DFT results

Formula  Space group  Case  experiment  Theory  Result
scheelite scandium vanadate (ScVO4)  -  -  -  r2SCAN, harmonic, at constant volume  harmonic heat capacity at 298 K by r2SCAN 108.6 J/(mol K)
hcp hafnium (Hf)  -  at 6 GPa  Hf (P63/mmc) at ambient pressure: linear thermal expansion coefficient = 5.9 10⁻⁶/K (polycrystal, 298 K, CRC Handbook value), Grüneisen parameter = 0.98, heat capacity = 25.7 J/(mol K) (298.15 K, evaluated compilation); Hf (α hexagonal, P63/mmc) at ambient pressure: standard entropy = 43.6 J/(mol K)  GGA-PBEsol  lowest optical phonon at the zone centre (negative if imaginary) 77.03 cm⁻¹; mean linear thermal expansion coefficient at 300 K 4.954 10⁻⁶/K; mean Grüneisen parameter at 300 K 0.992; heat capacity at constant pressure at 300 K 25.04 J/(mol K); entropy at 298.15 K 43.68 J/(mol K)
Zn4SeO3  P-43m  -  -  PET-OMAD-S (machine-learned potential)  mean linear thermal expansion coefficient at 300 K 4.494 10⁻⁶/K; mean Grüneisen parameter at 300 K 0.599; heat capacity at constant pressure at 300 K 172.80 J/(mol K); entropy at 298.15 K 216.40 J/(mol K)
GaAsH2Br2  C2221  -  -  a learned potential, harmonic, on a structure that the potential relaxed and DFT didn't  ratio of the lowest phonon gap's upper edge to its lower (1 if there is no gap) by a learned potential 1.59; zero-point energy by a learned potential 87.6 meV per atom; vibrational entropy at 298 K by a learned potential 201.6 J/(mol K)
CeMoBO6  P21/c  -  -  harmonic phonons (r2SCAN+U, with PBEsol+U's Born charges)  vibrational entropy at 298 K by r2SCAN+U 177.3 J/(mol K); lowest phonon among the waves that double the cell (negative if imaginary) by r2SCAN+U 38 cm⁻¹; ratio of the lowest phonon gap's upper edge to its lower (1 if there is no gap) by r2SCAN+U 1.08; highest phonon at Γ without the LO shift by r2SCAN+U 1450 cm⁻¹; most imaginary phonon (negative, or 0 if there is none) by r2SCAN+U 0 cm⁻¹; lowest optical phonon at Γ (negative if imaginary) by r2SCAN+U 55 cm⁻¹
niobium monocarbide (NbC)  P-6m2  -  NbC (Fm-3m): linear thermal expansion coefficient = 6.65 10⁻⁶/K (293 to 1373 K), heat capacity = 8.92 cal/(mol K) (298 K); NbC (face-centred cubic, Fm-3m): linear thermal expansion coefficient = 6.84 10⁻⁶/K; NbC (fcc, Fm-3m): linear thermal expansion coefficient = 6.7 10⁻⁶/K  GGA-PBEsol  lowest optical phonon at the zone centre (negative if imaginary) 500.2 cm⁻¹; mean linear thermal expansion coefficient at 300 K 6.554 10⁻⁶/K; thermal expansion coefficient across the c axis at 300 K 6.694 10⁻⁶/K; thermal expansion coefficient along the c axis at 300 K 6.274 10⁻⁶/K; mean Grüneisen parameter at 300 K 1.907; heat capacity at constant pressure at 300 K 40.48 J/(mol K)
PrPdZn4  P-6m2  -  -  PBEsol, quasi-harmonic to first order, at constant pressure, with the electrons' part, if any  heat capacity at constant pressure at 300 K by PBEsol 151.2 J/(mol K)
GaBAs2  I-42d  -  -  harmonic phonons (PBEsol, with r2SCAN's Born charges)  ratio of the lowest phonon gap's upper edge to its lower by PBEsol (1 if there is no gap) 1.92; zero-point energy by PBEsol 53.6 meV per atom; vibrational entropy at 298 K by PBEsol 98.0 J/(mol K); harmonic heat capacity at 298 K by PBEsol 82.4 J/(mol K)
α-tin (Sn)  -  -  linear thermal expansion coefficient = 5.3 10⁻⁶/K (α), heat capacity = 6.16 cal/(mol K) (α (grey tin)), standard entropy = 44.14 J/(mol K) (grey, 298 K); Sn (tetragonal, I41/amd): Grüneisen parameter = 2.2 (293 K)  GGA-PBEsol  mean linear thermal expansion coefficient at 300 K 5.619 10⁻⁶/K; mean Grüneisen parameter at 300 K 0.606; heat capacity at constant pressure at 300 K 24.27 J/(mol K); entropy at 298.15 K 44.04 J/(mol K)
B4 magnesium sulfide (MgS)  -  -  MgS (Fm-3m): heat capacity = 45.6 J/(mol K) (298.15 K, evaluated compilation); MgS (cubic, Fm-3m): linear thermal expansion coefficient = 14.6 10⁻⁶/K; MgS (niningerite, Fm-3m): standard entropy = 50.3 J/(mol K) (298.15 K)  GGA-PBEsol  lowest optical phonon at the zone centre (negative if imaginary) 84.59 cm⁻¹; mean linear thermal expansion coefficient at 300 K 3.882 10⁻⁶/K; mean Grüneisen parameter at 300 K 0.418; heat capacity at constant pressure at 300 K 43.92 J/(mol K); entropy at 298.15 K 52.18 J/(mol K)
SrBeGe  P63/mmc  element: Ge  -  PBEsol, harmonic  ratio of the lowest phonon gap's upper edge to its lower (1 if there is no gap) by PBEsol 1.63; zero-point energy by PBEsol 40.4 meV per atom; vibrational entropy at 298 K by PBEsol 91.2 J/(mol K); harmonic heat capacity at 298 K by PBEsol 66.6 J/(mol K); mean frequency of Ge's vibrations by PBEsol 142 cm⁻¹; root-mean-square displacement of Ge along one axis at 298 K by PBEsol 0.088 Å
Heusler PrCu2In  -  -  -  PBEsol, harmonic, at constant volume  harmonic heat capacity at 298 K by PBEsol 97.2 J/(mol K)
cesium tetrabromopalladate(II) (Cs2PdBr4)  P4/mmm  -  -  r2SCAN+rVV10, harmonic  ratio of the lowest phonon gap's upper edge to its lower (1 if there is no gap) by r2SCAN 1.3; zero-point energy by r2SCAN 17.9 meV per atom; vibrational entropy at 298 K by r2SCAN 347.2 J/(mol K)
cubic lanthanum oxyfluoride (LaOF)  F-43m  -  -  PET-MAD, harmonic (on a structure that the potential relaxed and DFT didn't)  ratio of the lowest phonon gap's upper edge to its lower (1 if there is no gap) by a learned potential 1; zero-point energy by a learned potential 45.4 meV per atom; vibrational entropy at 298 K by a learned potential 76.8 J/(mol K); harmonic heat capacity at 298 K by a learned potential 65.7 J/(mol K)
Ti2NbMo2  I4/mmm  -  -  PET-MAD, harmonic (on a structure that the potential relaxed and DFT didn't)  ratio of the lowest phonon gap's upper edge to its lower (1 if there is no gap) by a learned potential 1; zero-point energy by a learned potential 33.8 meV per atom; vibrational entropy at 298 K by a learned potential 153.0 J/(mol K); harmonic heat capacity at 298 K by a learned potential 116.5 J/(mol K)
CaMgZr2N4  R-3m  -  -  PBEsol, harmonic, at constant volume  harmonic heat capacity at 298 K by PBEsol 156.0 J/(mol K)
osmium (Os)  P63/mmc  at 1.5 GPa  Os (P63/mmc) at ambient pressure: linear thermal expansion coefficient = 5 10⁻⁶/K (273 to 373 K), Grüneisen parameter = 2.1 (295 K, Grüneisen's first rule); Os (hcp, P63/mmc) at ambient pressure: linear thermal expansion coefficient = 4.9 10⁻⁶/K (in the basal plane), linear thermal expansion coefficient = 5.8 10⁻⁶/K (along c, 323 K), heat capacity = 24.6 J/(mol K) (at 0 or 20 C, source inconsistent)  GGA-PBEsol  lowest optical phonon at the zone centre (negative if imaginary) 169.3 cm⁻¹; mean linear thermal expansion coefficient at 300 K 4.563 10⁻⁶/K; thermal expansion coefficient across the c axis at 300 K 4.090 10⁻⁶/K; thermal expansion coefficient along the c axis at 300 K 5.509 10⁻⁶/K; mean Grüneisen parameter at 300 K 2.103; heat capacity at constant pressure at 300 K 24.16 J/(mol K)
zinc selenide (ZnSe)  -  -  linear thermal expansion coefficient = 7 10⁻⁶/K (298 K, approximate value), Grüneisen parameter = 0.75 (high-temperature value, thermal expansion), heat capacity = 49 J/(mol K) (300 K), standard entropy = 16.8 cal/(mol K) (298 K)  GGA-PBEsol  mean linear thermal expansion coefficient at 300 K 7.436 10⁻⁶/K; mean Grüneisen parameter at 300 K 0.834; heat capacity at constant pressure at 300 K 47.54 J/(mol K); entropy at 298.15 K 72.28 J/(mol K)
HfTi2B6  R-3m  -  -  PET-OMAD-S (machine-learned potential)  mean linear thermal expansion coefficient at 300 K 5.366 10⁻⁶/K; mean Grüneisen parameter at 300 K 1.238; heat capacity at constant pressure at 300 K 140.22 J/(mol K); entropy at 298.15 K 102.60 J/(mol K)
Ti2W5Tc  P4/mmm  -  -  a learned potential, harmonic, at constant volume, on a structure that the potential relaxed and DFT didn't  harmonic heat capacity at 298 K by a learned potential 186.4 J/(mol K)
Na3YCu2Se4  P21/m  -  -  a learned potential, harmonic, at constant volume, on a structure that the potential relaxed and DFT didn't  harmonic heat capacity at 298 K by a learned potential 239 J/(mol K)
Zn2SeS  P-4m2  -  -  PET-OMAD-S (machine-learned potential)  mean linear thermal expansion coefficient at 300 K 7.013 10⁻⁶/K; mean Grüneisen parameter at 300 K 0.787; heat capacity at constant pressure at 300 K 93.00 J/(mol K); entropy at 298.15 K 131.80 J/(mol K)
BaPbCl4  Pmc21  -  -  a learned potential, harmonic, at constant volume, on a structure that the potential relaxed and DFT didn't  harmonic heat capacity at 298 K by a learned potential 144.6 J/(mol K)
ZrRhSb  F-43m  element: Sb  -  PBEsol, harmonic, at constant volume  harmonic heat capacity at 298 K by PBEsol 70.5 J/(mol K)